DFT results

CsSr<sub>2</sub>Sb in Fm-3m, no. 225 by r2SCAN+rVV10 → density 4.92 g/cm3, decomposition energy ΔE<sub>d</sub> (compound minus competing phases) 481 meV/atom, cohesive energy 2.20 eV/atom, density of states at the Fermi level 0.86 per eV per atom
Cs3TaTe4 in Cmc21 by GGA-PBE → density 4.46 g/cm3, cohesive energy 3.33 eV/atom
PbF2 in Fm-3m by GGA-PBE → volume 17.9 Å^3/atom; vs experimental value: volume = 17.46 Å³/atom (diffraction)
AlO(OH) (aluminium oxide hydroxide) in P2<sub>1</sub>, no. 4 by HSE → theoretical min. direct gap 6.39 eV